| Crystal | Space group | System | Theory | Remark | Result | experiment |
|---|---|---|---|---|---|---|
| monoclinic CaTe2F10 | C2/c | - | r²SCAN+rVV10 | - | principal component of the electric field gradient at the calcium site 1.32 ×10²¹ V/m²; electric field gradient asymmetry η at the calcium nucleus 0.55; Ca quadrupolar coupling magnitude 1.30 MHz; highest nuclear quadrupole resonance frequency of calcium 0.269 MHz; principal component of the electric field gradient at the tellurium site -40.4 ×10²¹ V/m²; electric field gradient asymmetry η at the tellurium nucleus 0.05 | - |
| trigonal AlGa5N3As3 | P3m1 | (0001) in-plane biaxial strain of -1.2% | r2SCAN | - | near-Fermi-level density of states (DOS, window half-width ≈ 0.4 eV) 0.100 states/eV per atom; strain energy 3.378 meV atom⁻¹; average in-plane stress (tensile positive) -2.704 GPa | - |
| MgRuGa | Pmmm | 99Ru Mössbauer spectrum | r2SCAN | - | isomeric shift of ruthenium referred to Ru metal -0.34 mm/s; electric quadrupole interaction parameter eQV_zz for ruthenium 0.80 mm/s; principal component of the electric field gradient at the ruthenium site 10.3 ×10²¹ V/m²; electric field gradient asymmetry η at the ruthenium nucleus 0.80 | - |
| rhombohedral Mo6ThSe6S2 | R-3 | - | a fit to the RPA's screening (on r²SCAN's bands) | - | inverse screening length μ 1.37 Å⁻¹ | - |
| tetragonal RuCrBaP2 | I-4m2 | - | r2SCAN | - | bulk modulus B_0 82 GPa | - |
| rhombohedral Ag3Ni3O4 | R-3m | - | HSE06 | doubtful: the cell isn't fully relaxed | V/N 16.3 Å³ per atom | - |
| orthorhombic InAlP2 | Pmn21 | - | PBEsol+SOC | - | calculated direct band gap 1.426 eV | In0.5Al0.5P (zincblende random alloy, F-43m): smallest direct gap 2.6 eV (film, low-temperature optical absorption) |
| monoclinic In2Cs8O7 | P21/c | - | r²SCAN+rVV10 | - | elastic shear modulus 12.8 GPa; E 34.2 GPa; Poisson ratio 0.34; ρ 5.34 g/cm³; bulk modulus 34.3 GPa; universal elastic anisotropy index 0.52 | - |
| orthorhombic CsIOF4 | Pnma | - | r2SCAN | - | calculated bandgap energy 5.65 eV | - |
| tetragonal TaAcS4 | I41/amd | - | HSE06 | - | calculated bandgap energy 2.67 eV | - |
| Nb4InGeC2 | P-6m2 | - | r2SCAN | - | imaginary part of the interband dielectric function at 3 eV 17; imaginary part of the interband dielectric function at 5 eV 13 | - |
| YCrF6 | Fm-3m | - | r2SCAN | - | softest optical mode frequency at q = 0 (negative if unstable) -27.35 1/cm | - |
| orthorhombic RuMg2B6 | Pbam | - | r2SCAN | - | bulk modulus B_0 197 GPa | - |
| orthorhombic Ni2LaAsN | Cmcm | - | r2SCAN | - | principal component of the electric field gradient at the lanthanum site 15.7 ×10²¹ V/m²; electric field gradient asymmetry η at the lanthanum nucleus 0.67; La quadrupolar coupling magnitude 78.1 MHz; highest nuclear quadrupole resonance frequency of lanthanum 15.9 MHz; principal component of the electric field gradient at the nickel site -4.16 ×10²¹ V/m²; electric field gradient asymmetry η at the nickel nucleus 0.75 | - |
| Sr2AuGe2Si | Fmmm | - | r2SCAN | - | heat of formation -0.71 eV atom⁻¹ | - |
| triclinic C18H15ClN4O2 | P-1 | - | r²SCAN+rVV10 | - | hole effective mass m_h* at 11° to the [11−1] axis 6.8 m0; hole effective mass m_h* at 23° to the [1−1−1] axis 23 m0 | - |